First-principles data

compound & symmetry & measured & functional & remark & enthalpy of formation [eV/atom] \\
\hline
zinc(II) selenide (ZnSe) & I4/m & ZnSe (F-43m): formation enthalpy -160 kJ/mol, or -0.85 eV/atom (298 K, thermochemical tables) & AM05 & doubtful: it includes the strain energy of another functional's geometry & -0.55 \\
hexagonal perovskite Ba5Nb4O15 & - & - & r2SCAN meta-GGA & - & -3.21 \\